Simulation summary

crystal & space group & case & functional & remark & result & observed \\
\hline
C$_{10}$H$_{10}$Br$_4$ & #14 & - & rVV10 & - & computed E$_g$ (direct) 2.701 eV & - \\
LaNa$_3$Te$_3$ & #148 & - & LDA (VWN) & - & computed E$_g$ (direct) 2.255 eV & - \\
RbKSe$_5$ & #8 & - & HSE06 & - & computed E$_g$ (direct) 1.615 eV; hole effective mass (harmonic mean over directions) 0.451 m_0 & - \\
RbK2NaI4 & P2/m, monoclinic & - & PBEsol & - & computed E$_g$ (direct) 3.625 eV & - \\
SrPdO$_3$ & #12 & - & HSE06 & - & computed E$_g$ (direct) 3.432 eV & - \\
Cs$_2$AuBi & #63 & -3% biaxial strain in the (100) plane & M11 & - & computed E$_g$ (direct) 5.238 eV & - \\
(11$\bar{2}$0)-oriented MgPb$_4$S$_2$Se$_3$ surface & #160 & 6.2 Å film & HISS+SOC & doubtful: the cells may differ in a second way, such as a distortion that only some of them made, so their differences needn't come from the stated change & computed E$_g$ (direct) 1.023 eV & - \\
ordered Li$_3$As$_{0.5}$Sb$_{0.5}$ & #187 & - & HSEsol & - & computed E$_g$ (direct) 2.217 eV; hole effective mass (harmonic mean over directions) 0.407 m_0 & - \\
Cu$_2$ZnGa$_2$S$_5$ & #8 & +1.2% biaxial strain in the (010) plane & N12 & - & computed E$_g$ (direct) 0.699 eV & - \\
ordered GaP$_{0.2}$As$_{0.8}$ & #119 & - & PBEsol & - & computed E$_g$ (direct) 0.664 eV & GaP0.2As0.8 (alloy, F-43m): band gap 1.67 eV (polycrystal, 1e+17 carriers per cm³, 300 K, direct, electroreflectance) \\
YVO$_4$ & #141 & +4.5% shear strain between [001] and [100] & r2SCAN+D3(BJ) & - & computed E$_g$ (direct) 3.332 eV & unstrained YVO4 (I41/amd): band gap 3.8 eV \\
Y$_2$Sc$_3$In$_2$N$_7$ & #160 & - & DD-PBE0 & - & computed E$_g$ (direct) 2.036 eV & - \\
Al$_6$PAs$_3$Sb$_2$ & #156 & on the lattice of Ga6PAs3Sb2 & HISS & - & computed E$_g$ (direct) 1.532 eV & - \\
C12H14N4O6Cd & P-1 & - & HSE06+D3(BJ) & - & computed E$_g$ (direct) 4.114 eV & - \\
Mg$_2$Zn$_2$S$_3$Te & #38 & at 3 GPa & DD-r2SCANH & - & computed E$_g$ (direct) 2.712 eV & - \\
CS$_2$ & #136 & - & rVV10 & - & computed E$_g$ (direct) 2.664 eV & - \\
BiTeBr & #186 & - & r2SCAN+rVV10 & - & computed E$_g$ (direct) 1.438 eV & BiTeBr (P3m1): smallest direct gap 0.59 eV (absorption edge) \\
monoclinic Cu$_2$GeS$_3$ & - & -0.8% uniaxial strain along [001] & r2SCAN+D3(BJ) & - & computed E$_g$ (direct) 0.525 eV & unstrained Cu2GeS3 (Cc): band gap 1.65 eV (powder, 295 K, quantum-efficiency edge) \\
SrGeAs$_2$O$_8$ & #12 & - & HSE06 & - & computed E$_g$ (direct) 5.152 eV; hole effective mass (harmonic mean over directions) 1.898 m_0; polycrystalline shear modulus in the Voigt-Reuss-Hill approximation 49.35 GPa; VRH-averaged elastic modulus E 120.1 GPa; ν$_H$ 0.217; polycrystalline longitudinal sound velocity 5.477 km s⁻¹ & - \\
InSiTe$_3$ & #162 & +1.5% shear strain between [11-20] and [1-100] & r2SCAN+D3(BJ) & - & computed E$_g$ (direct) 0.931 eV & - \\
ordered MgSb$_{0.5}$As$_{1.5}$ & #36 & - & DD-r2SCANH & - & computed E$_g$ (direct) 1.346 eV & - \\
Ti$_2$Pd$_2$AlSb & #122 & - & HSE06 & - & computed E$_g$ (direct) 0.876 eV & - \\
C$_{16}$H$_{12}$N$_8$Te$_2$ & #2 & - & r2SCAN+D3(BJ) & - & computed E$_g$ (direct) 2.035 eV & - \\
(11$\bar{2}$0)-oriented RbNbCl$_6$ surface & #148 & 9.4 Å film & HSE06 & - & computed E$_g$ (direct) 3.603 eV & - \\
vacancy-ordered double perovskite Cs2ZrBr6 & Fm-3m & - & HSE06 & - & computed E$_g$ (direct) 4.051 eV & Cs2ZrBr6 (Fm-3m): optical gap 3.76 eV (nanostructure, UV-visible absorption onset) \\
NbVO$_5$ & #9 & - & r2SCANh & - & computed E$_g$ (direct) 3.251 eV & - \\
YIn$_3$AlN$_5$ & #44 & - & HSE06 & - & computed E$_g$ (direct) 1.432 eV; hole effective mass (harmonic mean over directions) 0.654 m_0; polycrystalline shear modulus in the Voigt-Reuss-Hill approximation 52.95 GPa; VRH-averaged elastic modulus E 141.8 GPa; ν$_H$ 0.339; polycrystalline longitudinal sound velocity 6.048 km s⁻¹ & - \\
MgSnAs$_2$O$_8$ & #12 & - & r2SCAN & - & computed E$_g$ (direct) 2.426 eV & - \\
ScBr$_3$ & #148 & sheet, 2 layers & LDA & - & computed E$_g$ (direct) 2.978 eV & bulk ScBr3 (R-3): optical gap 3.5 eV (p to d band edge, approximate, optical absorption) \\
CsSrCO3F & P-6m2 & - & HSE06 & - & computed E$_g$ (direct) 6.065 eV & - \\
In3GaP3As & Amm2 & - & HSE06 & - & computed E$_g$ (direct) 1.236 eV & - \\
B-Ta$_2$O$_5$ & - & - & TM & - & computed E$_g$ (direct) 3.462 eV & Ta2O5 (Amm2): band gap 4.0 eV (powder, diffuse reflectance) \\